Calculated properties

Task: estimate the HSE06 result for hexagonal KPb4As3O12 (space group P63).
Answer: theoretical minimum direct band gap 4.73 eV and theoretical E_gap with SO coupling 4.44 eV

Q: What does HSE06 give for orthorhombic Pb4SrTe5 (space group Immm)?
A: The theoretical minimum direct band gap is 1.60 eV.

Task: estimate the r²SCAN+rVV10 result for rhombohedral LiKB2Br8 (space group R-3).
Answer: theoretical minimum direct band gap 5.12 eV

Task: estimate the HSE06 result for monoclinic lead diselenide (PbSe2) (space group C2/m).
Answer: theoretical minimum direct band gap 1.12 eV, theoretical E_gap with SO coupling 0.88 eV and theoretical minimum direct band gap with spin-orbit coupling 0.91 eV

Q: What does HSE06 give for tetragonal PtPdS2 (space group I4122)?
A: The theoretical minimum direct band gap is 1.27 eV, the ρ_calc is 8.11 g/cm^3 and the E_compound − E_competing phases is 0 meV/atom.

Q: What does HSE06 give for tetragonal Cd4MgS5 (space group I-4)?
A: The theoretical minimum direct band gap is 2.54 eV, the ρ_calc is 4.23 g/cm^3 and the E_compound − E_competing phases is 7 meV/atom.

Task: estimate the HSE06 result for rhombohedral ZrLi2TeO6 (space group R3).
Answer: theoretical minimum direct band gap 5.21 eV and theoretical E_gap with SO coupling 4.87 eV
In experiments on it, the band gap is 4.08 eV.

Q: What does r²SCAN+rVV10 give for monoclinic C15H20O3 (space group P21)?
A: The theoretical minimum direct band gap is 2.84 eV.